| Formula | Symmetry | Case | Theory | Volume [Å³/atom] | lab value |
|---|---|---|---|---|---|
| LuThAsS | No. 160 | - | DFT (r2SCAN) | 23.2 | - |
| Rb2Zr4O9 | No. 166 | - | DFT (r2SCAN) | 15.5 | - |
| boron phosphide | No. 225 | - | DFT (r2SCAN) | 10.1 | BP (F-43m): volume = 11.68 Å³/atom (diffraction) |
| YPdPt2 | No. 123 | - | DFT (r2SCAN) | 17.2 | - |
| Heusler ScNi2Sn | No. 225 | - | DFT (LDA) | 14.2 | volume = 15.10 Å³/atom (diffraction) |
| epsilon-dititanium nitride | - | - | DFT (r2SCAN) | 12.3 | volume = 12.37 Å³/atom (diffraction) |
| ScZrPS | P4/mmm | - | DFT (r2SCAN) | 18.2 | - |
| ordered ZnSe0.5Te0.5 | No. 115 | P = 4 GPa | PET-MAD-S 1.6 (machine-learned potential) | 23.9 | - |